DFT results

monoclinic CaScAlSiO6 in #14 (T = 600 K) was studied in r2SCAN, where its frequency at 50% cumulative lattice thermal conductivity equals 86 cm-1 and its frequency at 90% cumulative lattice thermal conductivity equals 301 cm-1.
Within HSE06, Ag2MoI4O14 in C2/c is found to have a calculated energy band gap of 3.60 eV.
Within r²SCAN with HSE06 band edges, a strontium-on-copper antisite defect (SrCu) in tetragonal SrCuSF in #129 (Δμ at the growth limit of lowest defect ΔHf) is found to have a formation energy with the Fermi level at midgap of 4.31 eV.
Within PBE, orthorhombic RuGa2 in #70 is found to have a formation energy per atom of -0.39 eV/atom. When it is measured, the formation enthalpy is -123 kJ/mol (by direct synthesis calorimetry).
Holes in BiAlO3 in Pcca was studied in r²SCAN with spin–orbit coupling, where its thermoelectric power at 900 K and a carrier density of 1e+18 cm⁻³ equals 751 uV/K, its thermoelectric power at 900 K and a carrier density of 1e+19 cm⁻³ equals 553 uV/K, its thermoelectric power at 900 K and a carrier density of 1e+20 cm⁻³ equals 356 uV/K and its thermoelectric power at 900 K and a carrier density of 1e+21 cm⁻³ equals 169 uV/K.
2H-YCuO2 in #194 was studied in r2SCAN, where its frequency of the lowest Γ-point optical mode (negative values denote imaginary frequencies) equals 38.44 cm-1, its average high-frequency dielectric constant equals 4.637, its isotropically averaged refractive index n(λ → ∞) equals 2.153 and its optical birefringence (extraordinary minus ordinary) equals -0.156.
Within r²SCAN+U, MgNi2Fe3Sb(PO4)6 in P1 is found to have an EFG tensor eigenvalue Vzz for Mg of -2.39 ×10²¹ V/m², an EFG asymmetry parameter η at the Mg site of 0.66, a magnitude of e²qQ/h at the Mg site of 11.5 MHz, a max. NQR freq. (Mg) of 3.23 MHz, an EFG tensor eigenvalue Vzz for Sb of -4.14 ×10²¹ V/m² and an EFG asymmetry parameter η at the Sb site of 0.38.
Within PBEsol, ScGaN2 in P2/m (-1.2% biaxial strain in the (100) plane) (remark: without LO-TO splitting) is found to have a highest optical phonon frequency at Γ of 701 cm-1.
tetragonal CoNi3 in #129 was studied in r2SCAN, where its bulk modulus K equals 219 GPa.
orthorhombic Mn5Pt in #65 (sheared by +3.38% between the [001] and [100] axes) was studied in LDA (VWN), where its D(E) averaged from about 0.4 eV below to about 0.4 eV above EF equals 1.126 states/eV per atom and its largest local spin magnetic moment μ_spin equals 2.206 μ_B.
orthorhombic RbY2CuS4 in #63 was studied in r²SCAN with spin–orbit coupling (remark: The undoped crystal's own electrons and holes change the coefficient by 10 μV/K or more up to 10¹⁸ per cm³ at 900 K, and the second set's often at heavier doping and lower temperature too. Those values hang on the gap, and on giving electrons and holes the same relaxation time. r2SCAN usually makes a gap too narrow), where its Seebeck coefficient α at 600 K without doping equals -538 uV/K and its Seebeck coefficient α at 900 K without doping equals -419 uV/K.
rhombohedral Ce2SeF4 in #166 was studied in r²SCAN+U and HSE06, where its highest polar longitudinal optical phonon frequency equals 438 cm-1.
LaSi2P6 in Cmc21 was studied in HSE06, where its calculated minimum vertical gap between the valence and conduction bands equals 1.47 eV and its calculated Eg (with SOC) equals 1.45 eV.
The (100) surface of AuAl in Pnma (6.2 Å film) was studied in LDA (remark: doubtful: it includes the strain energy of another functional's geometry), where its specific surface energy equals 1.36 J/m2.
rhombohedral La3Rh8Au in #166 was studied in r2SCAN, where its σ_abs/V for a small spherical nanoparticle in water at λ = 400–700 nm equals 13 μm²/μm³ and its σ_abs/V for a small spherical nanoparticle in water at λ = 700–1350 nm equals 3.2 μm²/μm³.
Within r²SCAN with spin–orbit coupling, electron transport in pyrochlore Y2Pt2O7 is found to have a maximum PF/τ at room temperature of 8.5 ×10¹⁰ W/(m K² s), a maximum PF/τ at 600 K of 21 ×10¹⁰ W/(m K² s) and a maximum PF/τ at 900 K of 32 ×10¹⁰ W/(m K² s).
Within r²SCAN+rVV10, rhombohedral CsGdS2 in #166 is found to have a B/G of 1.68, a compressional wave velocity of 4.06 km s⁻¹, a transverse acoustic velocity of 2.34 km s⁻¹, a Debye sound velocity vD of 2.60 km s⁻¹, a Debye temperature θD of 251 K and a minimal lattice thermal conductivity (k_min) of 0.51 W/(m·K).
Within r2SCAN, orthorhombic PdCu6Ge2 in #71 is found to have a L* value of 81, a CIE a* of 2, a b* value of 4 and a CIELAB chroma of 5.
Within r2SCAN, Ni2In-type BaF2 is found to have an electron effective mass in the ab plane of 0.66 mₑ and a conduction-band effective mass along c of 0.55 mₑ.
monoclinic C10H14 in #14 was studied in r²SCAN+rVV10, where its bulk modulus K equals 9 GPa.
Within r2SCAN, hexagonal Hf4CuGaC2 in #187 is found to have an average volume per atom of 15.8 A^3/atom.
a rhombohedral Sr3P2O8 (0001)/hexagonal GaN (10-10) junction was studied in r²SCAN+rVV10, where its interface separation energy equals 0.83 J/m2, its shortest interfacial contact distance equals 2.09 Å and its interface dipole (ID) equals -2.82 eV.
Within r²SCAN+rVV10, monoclinic La4NBrCl4 in #12 is found to have an EFG tensor eigenvalue Vzz for N of -1.13 ×10²¹ V/m², an EFG asymmetry parameter η at the N site of 0.97, a magnitude of e²qQ/h at the N site of 0.560 MHz, a max. NQR freq. (N) of 0.556 MHz, an EFG tensor eigenvalue Vzz for Br of -11.4 ×10²¹ V/m² and an EFG asymmetry parameter η at the Br site of 0.67.
Within r²SCAN+rVV10 with HSE06 band edges, orthorhombic KO (010)/B1 MgO (100) is found to have a valence band offset (KO relative to MgO) of 1.14 eV and a conduction band offset (KO relative to MgO) of -1.31 eV.
Within HSE06, a silver-on-barium antisite defect (AgBa) in orthorhombic Ba4AgAuO6 in #63 (Wyckoff position 8e at (0.35, 0, 0)) is found to have a (0/1−) defect level above the top of the valence band of 0.34 eV, a (0/1−) defect level below the bottom of the conduction band of 2.72 eV, a (1−/3−) defect level above the top of the valence band of 2.21 eV and a (1−/3−) defect level below the bottom of the conduction band of 0.85 eV.
Within r²SCAN shifted to the HSE06 gap, hexagonal Ba5Nb3O3F20 in #176 is found to have a n(0) of 1.62, a high-frequency dielectric constant of 2.63, an index of refraction at 589 nm of 1.64, a birefringence in the long-wavelength limit of 0.003, a Δn(589 nm) of 0.004 and a reciprocal dispersive power of 42.
Within HSEsol, TbScO3 in Pnma is found to have an average volume per atom of 12.0 A^3/atom. Measurements on it find a volume of 12.39 Å³/atom (diffraction).
Within r²SCAN+rVV10, I4/mcm Nb5Si3(100) on P6/mmm ThNi2(10-11) is found to have an interface separation energy of 3.53 J/m2, a shortest interfacial contact distance of 2.24 Å and a contact potential difference (CPD) of 1.04 eV.
Within r2SCAN, ZnBe3O4 in I-42m is found to have an average LO phonon energy of 108 meV.
Within r2SCAN, ramanite-(Rb) (RbB5O6(OH)4·2H2O) is found to have a powder d_eff of 0.05 pm/V, a maximum SHG coefficient d for parallel pump and harmonic polarizations of 0.12 pm/V and a Miller coefficient of 0.033 pm/V.
ordered Hf0.5Zr0.5O2 in #11 was studied in DD-r²SCANH, where its calculated energy band gap equals 6.84 eV.
tetragonal TiPd6Te in #123 was studied in r2SCAN, where its EFG tensor eigenvalue Vzz for Ti equals 0.29 ×10²¹ V/m², its EFG asymmetry parameter η at the Ti site equals 0.00, its magnitude of e²qQ/h at the Ti site equals 1.71 MHz, its max. NQR freq. (Ti) equals 0.366 MHz, its EFG tensor eigenvalue Vzz for Te equals 6.03 ×10²¹ V/m² and its EFG asymmetry parameter η at the Te site equals 0.00.